We ran r2SCAN with HSE06 band edges on Zr on the Ba site in Ba2ZrTiO6 in Fm-3m (remark: further charges may be stable) and found that its transition level above valence band (+2/+1) is 3.68 eV.

We ran r2SCAN with HSE06 band edges on a K-for-Ba substitution in tetragonal BaTiO3 (under the most favorable growth conditions for the defect) (remark: further charges may be stable; By its imaginary polar vibration the perfect crystal would distort at 0 K, and these numbers are for the undistorted form) and found that its formation energy with Fermi level in mid gap is 0.08 eV.

When LaYNi4As4 in P4/mmm is calculated with r2SCAN, from the optical spectrum, the plasma energy of the free electrons is 4.20 eV.

We ran r²SCAN on AuGa in I4/mcm and found that its mean Bader charge (Au) is -0.64 e and its mean Bader charge (Ga) is 0.64 e.

We ran HSE06 on Au2CdGeSe2Te2 in C2 and found that its theoretical smallest direct gap is 0.847 eV.

When neutral Al on the Cu site (next to 8 Al, 3 Cu and 3 Ni) in CoNi2Cu3Al6 in Cmmm (calculated in a cell of 24 atoms) is calculated with r²SCAN, the mean outward shift of the defect site's first shell of neighbours is 0.033 Å and the largest shift of a host atom is 0.111 Å.

When the a-SiO2–AlBe interface is calculated with r2SCAN with HSE06 band edges (remark: a learned potential made the glass; doubtful), the hole barrier is 5.38 eV.

We ran r²SCAN on δ′-NbN in P63/mmc (under uniaxial strain of -1.5% in the [1-100] direction) and found that its density of states within about 0.2 eV of the Fermi level is 0.176 states/eV per atom, its mean Fermi velocity is 4.479 10⁵ m/s, its energy relative to the unstrained cell is 4.042 meV/atom and its uniaxial stress, positive in tension is -7.941 GPa.

When a (001)-oriented surface of BaCu3O4 in Cmmm is calculated with r²SCAN, the surface ionization energy is 2.05 eV.

When PtIrAl2 in I-4m2 is calculated with r²SCAN, the volume is 14.2 Å³/atom.

We ran r2SCAN+rVV10 on SiTe2 (0001) on BaNiO3 (10-10) and found that its shortest distance across is 3.48 Å and its interface dipole is 0.816 eV.

We ran HSE06 on a neutral Se self-interstitial in ordered PbS0.625Se0.375 in P-1 (calculated in a cell of 32 atoms) and found that its theoretical widest gap near the Fermi level is 0.899 eV and its theoretical gap between filled and empty levels is 0.899 eV.

We ran r2SCAN+rVV10 on RbKAgAs in P21/m and found that its mean Bader basin volume (Rb) is 28.9 Å³, its mean Bader basin volume (K) is 23.0 Å³, its mean Bader basin volume (Ag) is 30.0 Å³ and its mean Bader basin volume (As) is 40.1 Å³.

We ran r2SCAN+rVV10 with HSE06 band edges on R-3c Ti2O3(0001) on Pnma YAlO3(110) (remark: this method failed a lab check: a barrier's change between two metals on one substrate) and found that its electron barrier is 2.82 eV and its hole barrier is 4.53 eV.

When Cs2VMnF6 in Fm-3m is calculated with HSE06 (remark: without LO-TO splitting), the highest zone-center phonon frequency is 436 cm-1.

We ran rev-vdW-DF2 on SnBr2 in P-3m1 and found that its theoretical smallest direct gap is 1.906 eV. Experiment gives SnBr2 (Pnma) a band gap of 3.4 eV (powder, 300 K, diffuse reflectance).

When CaAuF5 in P-1 is calculated with r²SCAN, the shear modulus is 12.1 GPa, the Young's modulus is 30.9 GPa, the Poisson ratio is 0.27, the density is 4.64 g/cm³, the hydrostatic bulk modulus is 17.4 GPa and the universal anisotropy index is 12.

We ran r²SCAN on Y3RhO in I4/mcm and found that its volume is 20.2 Å³/atom.

We ran r²SCAN on LuRu3B2 in P6/mmm and found that its shear modulus is 114 GPa, its Young's modulus is 296 GPa, its Poisson ratio is 0.30, its density is 10.8 g/cm³, its hydrostatic bulk modulus is 244 GPa and its universal anisotropy index is 0.19.

When KAgCeCl6 in P-31c is calculated with r2SCAN+rVV10, the electron density of states mass is 43 m_e, the effective density of conduction states at 300 K is 7e+21 per cm³, the distance to the next conduction band is 0.00 eV, the hole mass is 34 m_e, the hole density of states mass is 21 m_e and the effective density of valence states at 300 K is 2.4e+21 per cm³.

When electrons in ZnSiP in C2/m is calculated with r2SCAN with spin–orbit coupling (remark: The undoped crystal's own electrons and holes change the coefficient by 10 μV/K or more up to 10¹⁹ per cm³ at 300 K, up to 10¹⁹ at 600 K and up to 10²⁰ at 900 K, and the second set's often at heavier doping and lower temperature too. Those values hang on the overlap, and on giving electrons and holes the same relaxation time. r2SCAN can close a real gap. HSE06 gives these bands a gap of 0.37 eV), the highest power factor over relaxation time (with a coefficient of at least 100 microvolt per K, 300 K) is 3.0 ×10¹⁰ W/(m K² s) and the highest power factor over relaxation time (with a coefficient of at least 100 microvolt per K, 600 K) is 51 ×10¹⁰ W/(m K² s).

We ran r²SCAN on Ba7Ge3N2 in Cmmm and found that its permittivity at 633 nm (ε1) is 8.2 and its permittivity at 633 nm (ε2) is 13.

We ran r²SCAN on MnPt2Ga2 in Pmmn and found that its states at Fermi level with spin-orbit coupling is 0.35 per eV per atom.

We ran r²SCAN on Sc6MnAs2 in P-62m and found that its elastic constant (C11) is 148 GPa, its elastic constant (C12) is 46.6 GPa, its elastic constant (C13) is 49.7 GPa, its elastic constant (C33) is 99.1 GPa and its elastic constant (C44) is 60.9 GPa.

When a neutral N vacancy (next to 3 Hf and 2 Zr) in Hf2ZrN4 in Cmcm (42-atom cell) is calculated with r²SCAN, the theoretical widest gap near the Fermi level is 0.286 eV and the theoretical gap between filled and empty levels is 0.000 eV.

We ran r²SCAN on La2O3 in R-3c (for T = 300 K) and found that its lattice thermal conductivity is 5.3 W/(m K), its isotopically pure lattice thermal conductivity is 5.3 W/(m K), its lattice thermal conductivity in 100 nm grains is 3.5 W/(m K), its lattice thermal diffusivity is 2.6 mm²/s, its isochoric heat capacity is 2.06 MJ/(m³ K) and its heat capacity weighted anharmonic linewidth percent of frequency is 3.2.

We ran r²SCAN on Ba4Ir3O10 in P21/c (remark: may be too low, without LO-TO splitting) and found that its highest phonon frequency is 662 cm-1.

We ran r²SCAN on Hf3Fe8Si in R3m and found that its net magnetic moment is 1.31 μB/atom.

We ran HSE06 on AgAuCd2Ga2Te6 in P1 (remark: doubtful) and found that its hole mass (harmonic mean over directions) is 0.135 m_e.

When a Zr monovacancy in CaZrV2O8 in I-4m2 (under the most favorable growth conditions for the defect) is calculated with r2SCAN with HSE06 band edges (remark: further charges may be stable), the formation energy with Fermi level in mid gap is 6.88 eV.

When Cs2Np2VSe6 in C2/m is calculated with r2SCAN+rVV10, the net magnetic moment is 0.82 μB/atom.

We ran r2SCAN+rVV10 on Ba2Au in C2/m and found that its nearest neighbours (Ba–Au) is 3.31 Å.